tetragonal Ac2AlTiO6 [I4/mmm, #139] | DFT-HSE06 | maximum local magnetic moment: 0.66 μB | saturation magnetic polarisation Js: 0.00 T | energy of the lowest non-ferromagnetic order relative to the ferromagnetic state: -10 meV per magnetic atom
tetragonal Gd2PbGe2 [P4/mbm, #127] | DFT-r2SCAN | maximum local magnetic moment: 7.16 μB | saturation magnetic polarisation Js: 0.00 T | abs(P(EF)): 0.0 % | energy of the lowest non-ferromagnetic order relative to the ferromagnetic state: -29 meV per magnetic atom
trigonal CrMoCl6 [P-31m, #162] | DFT-HSE06 | maximum local magnetic moment: 2.69 μB | saturation magnetic polarisation Js: 0.00 T | energy of the lowest non-ferromagnetic order relative to the ferromagnetic state: -107 meV per magnetic atom
trigonal LiCaFeF6 [P-31c, #163] | r²SCAN+U (remark: the magnetic order is undecided) | maximum local magnetic moment: 4.10 μB | saturation magnetic polarisation Js: 0.00 T | energy of the lowest non-ferromagnetic order relative to the ferromagnetic state: 0.0 meV per magnetic atom
cubic Ni3Sb4O6F6 [I-43m, #217] | r²SCAN+U | maximum local magnetic moment: 1.73 μB | saturation magnetic polarisation Js: 0.00 T | energy of the lowest non-ferromagnetic order relative to the ferromagnetic state: -53 meV per magnetic atom
CuMoF4 [I41md] | r²SCAN+U | maximum local magnetic moment: 1.74 μB | saturation magnetic polarisation Js: 0.00 T | energy of the lowest non-ferromagnetic order relative to the ferromagnetic state: -7 meV per magnetic atom
tetragonal BaCrF4 [I4/mcm, #140] | DFT-PBE | maximum local magnetic moment: 2.97 μB | saturation magnetic polarisation Js: 0.00 T | energy of the lowest non-ferromagnetic order relative to the ferromagnetic state: -4 meV per magnetic atom
tetragonal MnZnSn [P4/nmm, #129] | DFT-r2SCAN | maximum local magnetic moment: 3.67 μB | saturation magnetic polarisation Js: 0.00 T | abs(P(EF)): 0.0 % | energy of the lowest non-ferromagnetic order relative to the ferromagnetic state: -13 meV per magnetic atom
Cs2CuMnBr6 [Cmc21] | r²SCAN+U+rVV10 | maximum local magnetic moment: 4.41 μB | saturation magnetic polarisation Js: 0.15 T | energy of the lowest non-ferromagnetic order relative to the ferromagnetic state: 3 meV per magnetic atom
Be2Ni3F13 [P-1] | r²SCAN+U (remark: the magnetic order is undecided) | maximum local magnetic moment: 1.02 μB | saturation magnetic polarisation Js: 0.17 T | energy of the lowest non-ferromagnetic order relative to the ferromagnetic state: 0.0 meV per magnetic atom
half-Heusler MnPtBi | DFT-PBE | maximum local magnetic moment: 4.01 μB | saturation magnetic polarisation Js: 0.73 T | abs(P(EF)): 27 % | energy of the lowest non-ferromagnetic order relative to the ferromagnetic state: 107 meV per magnetic atom
trigonal CsCr3O8 [P-3, #147] | DFT-r2SCAN (remark: the magnetic order is undecided) | maximum local magnetic moment: 2.25 μB | saturation magnetic polarisation Js: 0.18 T | energy of the lowest non-ferromagnetic order relative to the ferromagnetic state: 0.0 meV per magnetic atom
tetragonal VSiAs [I4/mmm, #139] | DFT-r2SCAN (remark: the magnetic order is undecided) | maximum local magnetic moment: 0.67 μB | saturation magnetic polarisation Js: 0.00 T | abs(P(EF)): 0.0 % | energy of the lowest non-ferromagnetic order relative to the ferromagnetic state: -3 meV per magnetic atom
triclinic CuVBr4 [P-1, #2] | r²SCAN+U+rVV10 | maximum local magnetic moment: 1.95 μB | saturation magnetic polarisation Js: 0.16 T | energy of the lowest non-ferromagnetic order relative to the ferromagnetic state: 9.4 meV per magnetic atom
1T-manganese(IV) oxide [P-3m1, #164] | r²SCAN+U | maximum local magnetic moment: 2.71 μB | saturation magnetic polarisation Js: 1.05 T | energy of the lowest non-ferromagnetic order relative to the ferromagnetic state: 1 meV per magnetic atom [observed: MnO2 (rutile, P42/mnm): ordered moment 2.34 μB (for Mn, neutron scattering)]
monoclinic Sr2FeN2 [C2/m, #12] | DFT-r2SCAN | maximum local magnetic moment: 2.59 μB | saturation magnetic polarisation Js: 0.00 T | energy of the lowest non-ferromagnetic order relative to the ferromagnetic state: -343 meV per magnetic atom
rhombohedral KMn2Zn2As3 [R-3m, #166] | DFT-r2SCAN | maximum local magnetic moment: 4.01 μB | saturation magnetic polarisation Js: 0.00 T | energy of the lowest non-ferromagnetic order relative to the ferromagnetic state: -271 meV per magnetic atom
rhombohedral TlFeCl6 [R-3, #148] | r²SCAN+rVV10 | maximum local magnetic moment: 3.93 μB | saturation magnetic polarisation Js: 0.00 T | energy of the lowest non-ferromagnetic order relative to the ferromagnetic state: -17 meV per magnetic atom
ThMnCo4 [F-43m] | DFT-r2SCAN | maximum local magnetic moment: 3.95 μB | saturation magnetic polarisation Js: 1.24 T | abs(P(EF)): 82 % | energy of the lowest non-ferromagnetic order relative to the ferromagnetic state: 68 meV per magnetic atom
triclinic KAg2ZrF8 [P-1, #2] | DFT-r2SCAN (remark: the magnetic order is undecided) | maximum local magnetic moment: 0.37 μB | saturation magnetic polarisation Js: 0.06 T | abs(P(EF)): 100 % | energy of the lowest non-ferromagnetic order relative to the ferromagnetic state: -0.3 meV per magnetic atom
orthorhombic MgFeCrO4 [Imma, #74] | r²SCAN+U | maximum local magnetic moment: 4.01 μB | saturation magnetic polarisation Js: 0.31 T | energy of the lowest non-ferromagnetic order relative to the ferromagnetic state: -38 meV per magnetic atom
rhombohedral Li2MnTeO6 [R3, #146] | DFT-PBE | maximum local magnetic moment: 2.37 μB | saturation magnetic polarisation Js: 0.36 T | energy of the lowest non-ferromagnetic order relative to the ferromagnetic state: 0.4 meV per magnetic atom
tetragonal NiSbO4 [I4_1md, #109] | r²SCAN+U | maximum local magnetic moment: 1.23 μB | saturation magnetic polarisation Js: 0.18 T | abs(P(EF)): 100 % | energy of the lowest non-ferromagnetic order relative to the ferromagnetic state: 67 meV per magnetic atom
trigonal EuCd2Sb2 [P-3m1, #164] | DFT-r2SCAN | maximum local magnetic moment: 6.92 μB | saturation magnetic polarisation Js: 0.54 T | abs(P(EF)): 65 % | energy of the lowest non-ferromagnetic order relative to the ferromagnetic state: 1 meV per magnetic atom [observed: saturation moment per atom 1.39 μB (trigonal layered, CaAl2Si2 type, single crystal, 1.8 K, SQUID magnetization)]